Simulation summary

Within r2SCAN+D3(BJ)-ATM, C7H3ClN2O2 (P-1) (at 6 GPa) is found to have a volume of 10 Å³ per atom. As measured, C7H3ClN2O2 (P-1) at ambient pressure has a volume of 12.91 Å³/atom (294 K, diffraction).
K₂Cd₂Si₂O₇ (No. 20) was studied in PBE0, where its volume equals 16 Å³ per atom.
Ag2Si (P4/nmm) was studied in GGA-PBEsol, where its volume equals 17 Å³ per atom.
ScVSi (No. 129) was studied in optB88-vdW, where its volume equals 17 Å³ per atom.
Within rev-vdW-DF2, NbWS₄ (No. 8) is found to have a volume of 18 Å³ per atom.
Ca₄AsP₁₁ (No. 1) was studied in GGA-PBEsol, where its volume equals 21 Å³ per atom.
Within GGA-PBEsol, HfNi₂Si₂ (No. 139) is found to have a volume of 13 Å³ per atom.
K₂AlOHF₅ (No. 3) was studied in r2SCAN+rVV10, where its volume equals 13 Å³ per atom.
Within PBEsol+D3(BJ), HInSe₂ (No. 160) (remark: doubtful) is found to have a volume of 22 Å³ per atom.
Within r2SCAN+rVV10+SOC, NbWMo4 (Cmmm) is found to have a volume of 16 Å³ per atom.
Within HISS, Hf₂WAl₃ (No. 166) is found to have a volume of 17 Å³ per atom.
Na₂SrZnAs₂ (No. 26) was studied in r²SCAN, where its volume equals 23 Å³ per atom.
La₂Pd₄Ga₃Al (No. 115) was studied in r²SCAN, where its volume equals 20 Å³ per atom.
Within r²SCAN, Nb3AsTe3 (P63/m) is found to have a volume of 24 Å³ per atom.
In₂Al₅As₆Sb (No. 160) (+0.75% axial strain in the [1-100] direction) was studied in r²SCAN, where its volume equals 25 Å³ per atom.
Sn₄GeSi₃ (No. 156) (P = 2 GPa) was studied in PET-OMAD-S (machine-learned potential), where its volume equals 26 Å³ per atom.
Rb₂MnGeS₄ (No. 121) was studied in SevenNet-l3i5 (machine-learned potential), where its volume equals 27 Å³ per atom.
Sn₄GeTe₅ (No. 79) was studied in r²SCAN, where its volume equals 32 Å³ per atom.
TiV₂O₄(OH)₂ (No. 62) was studied in r2SCAN+U, where its volume equals 9 Å³ per atom.
Within r²SCAN, LaMgNi2Zn2 (P-3m1) is found to have a volume of 18 Å³ per atom.
WMoRh₂ (No. 123) was studied in GGA-PBEsol, where its volume equals 14 Å³ per atom.
Mn₄GaSi₃ (No. 146) was studied in GGA-PBEsol, where its volume equals 12 Å³ per atom.
LuTaO₄ (No. 119) was studied in r²SCAN, where its volume equals 14 Å³ per atom. As measured, LuTaO4 (P2/c) has a volume of 11.92 Å³/atom (diffraction).
ZrCoNi₂Be₂ (No. 65) was studied in r²SCAN, where its volume equals 11 Å³ per atom.
BiCuF₆ (No. 148) was studied in r²SCAN, where its volume equals 14 Å³ per atom.
SnPb₂SSe₂ (No. 164) was studied in GGA-PBEsol, where its volume equals 27 Å³ per atom.
Within BLYP, Ti3WCu2 (P4/mmm) is found to have a volume of 16 Å³ per atom.
Y4Mg3Mn2 (P2/m) was studied in r²SCAN, where its volume equals 26 Å³ per atom.
Within r²SCAN, Sc₂Pd₄In₃ (No. 164) is found to have a volume of 18 Å³ per atom.
Within r²SCAN, RbScO2 (Pna21) is found to have a volume of 19 Å³ per atom. In the lab, RbScO2 (P63/mmc) shows a volume of 14.63 Å³/atom (diffraction).
Within r²SCAN, LuYO₂(O₂) (No. 8) is found to have a volume of 13 Å³ per atom.
Within r²SCAN, HgS₂O₇ (No. 14) is found to have a volume of 14 Å³ per atom.